{"compound": "NaNb₂Se₄", "space_group": "#58", "method": "r2SCAN+rVV10", "energy of formation [eV per atom]": -1.1}
{"compound": "antifluorite magnesium silicide", "measured": "highest zone-centre phonon 267 cm⁻¹ (at 300 K)", "method": "DFT (PBE)", "remark": "without LO-TO splitting", "top optical phonon [cm⁻¹]": 273}
{"compound": "Bi₅Sr₃Zr", "space_group": "#193", "method": "r2SCAN+rVV10", "volume [Å³ per atom]": 32}
{"compound": "B₂BaO₆Sn", "space_group": "#148", "method": "r2SCAN+rVV10", "lowest optical vibration at Γ [cm⁻¹]": 94, "highest vibration at Γ, with the longitudinal shift [cm⁻¹]": 1388}
{"compound": "Cu2SeS4", "space_group": "C2", "method": "DFT (PBE)", "net moment [μB per atom]": 0.0}
{"compound": "GaHSiSr", "space_group": "#156", "system": "under biaxial strain of +2% in the (0001) plane, other dimensions fixed", "method": "r2SCAN+D3(BJ)", "theoretical band gap [eV]": 0.6}
{"compound": "Ca₅O₆Zn", "space_group": "#187", "system": "under biaxial strain of -1.5% in the (0001) plane", "method": "HSE06@PBE", "theoretical smallest direct gap [eV]": 4.025}
{"compound": "GeP (germanium phosphide)", "space_group": "#12", "system": "atomically thin sheet, 1 monolayer", "method": "MACE-MPA-0+D3(BJ) (machine-learned potential)", "cleavage energy [J/m²]": 0.6}
{"compound": "L12 AuCu₃", "space_group": "#221", "system": "under 8 GPa", "method": "DFT (PBEsol)", "remark": "doubtful", "mean Fermi velocity [10⁵ m/s]": 8.314}
{"compound": "NbMoWS6", "space_group": "P1", "system": "sheet, 2 layers", "method": "PBE+D3(BJ)", "cleavage energy [J/m²]": 0.6}
{"compound": "ClNa₃S", "space_group": "#161", "method": "HSE06 hybrid DFT", "theoretical least direct gap [eV]": 3.55}
{"compound": "CuMnTi₂", "space_group": "#123", "system": "double counting: fixed, kelvin: 600", "method": "PBEsol+DMFT at 600 K with a fixed double counting", "magnetic ions' share of the states at the poorer edge of the gap by DMFT, taken as 0 if there is no gap or a wide band sets it [%]": 0.0, "mean lasting moment of the Mn atoms by DMFT [μB]": 0.1}
{"compound": "AgO₃Ru", "space_group": "#148", "method": "r2SCAN meta-GGA", "volume [Å³ per atom]": 13}
{"compound": "AlBiIrO₆", "space_group": "#149", "method": "r2SCAN meta-GGA", "largest atomic moment [μB]": 1.01, "magnetisation [T]": 0.00, "lead of parallel spins over the best other order [meV per magnetic atom]": -98}
{"compound": "Y2AlSi2", "space_group": "Immm", "system": "wavelength: 300, thickness: 10", "method": "PBE, for the best-conducting or the mean polarisation", "energy of the lowest plasmon for the best-conducting or the mean polarisation [eV]": 14.62}
{"compound": "KBH₄ (potassium borohydride)", "space_group": "#160", "method": "r2SCAN meta-GGA", "theoretical band gap [eV]": 6.7}